Calculated properties

compound, space group, case, functional, result, expt.
Zn2GeO4, No. 148, -, hybrid DFT (HSE06), computed smallest valence-to-conduction band separation at the same k-point 4.07 eV; computed band-gap energy (incl. SOC) 4.07 eV, "band gap = 4.4 eV (powder, diffuse reflectance)"
Cs2SnCl6, No. 139, initial space group P21/c, DFT (PBEsol), mean atomic volume 30.6 Å³ per atom, Cs2SnCl6 (Fm-3m): volume = 30.78 Å³/atom (diffraction)
RuBr2F6, No. 2, -, r2SCAN+rVV10, hull distance 0.0 meV/atom; E_coh per atom 3.14 eV per atom; density ρ 4.21 g/cm^3, -
PbMn2O6, No. 162, -, r2SCAN+U, net magnetic moment μ 0.00 μ_B/atom, -
Fm-3m Au(111) on Aea2 Si2CN4(100), -, -, r2SCAN+rVV10, smallest cross-interface atomic separation 2.20 angstrom; interface dipole potential step ΔV -0.386 eV, -
Fe3Ga2Al, No. 123, -, BEEF-vdW, mean atomic volume 12.1 Å³ per atom, -
LiGeSbF6, No. 143, -, r2SCAN+rVV10, mean atomic volume 13.7 Å³ per atom, -
Ba4AgBi, C2/c, -, DFT (r2SCAN), average atomic basin volume of barium from Bader analysis 43.1 Å^3; average atomic basin volume of silver from Bader analysis 49.1 Å^3; average atomic basin volume of bismuth from Bader analysis 64.4 Å^3, -
V2Mo2O11, R-3m, -, r2SCAN+rVV10, energy offset between the first and second valence bands 0.02 eV, -
Ti11Ni4Zn9, Cmmm, -, DFT (r2SCAN), number of electrons in occupied 3d states per Ti atom 3.1; centre of gravity of the occupied Ti 3d states with respect to the Fermi energy -1.76 eV; number of electrons in occupied 3d states per Ni atom 8.8; centre of gravity of the occupied Ni 3d states with respect to the Fermi energy -2.78 eV; number of electrons in occupied 3d states per Zn atom 9.9; centre of gravity of the occupied Zn 3d states with respect to the Fermi energy -7.32 eV, -
YV2Al20, No. 227, -, DFT (r2SCAN), reflectance (λ = 450 nm) 64 %; reflectance (λ = 550 nm) 66 %; reflectance (λ = 633 nm) 68 %; reflectance (λ = 650 nm) 69 %, -
In6TeSe2S3, No. 156, -, optPBE-vdW, heat of formation -0.52 eV per atom, -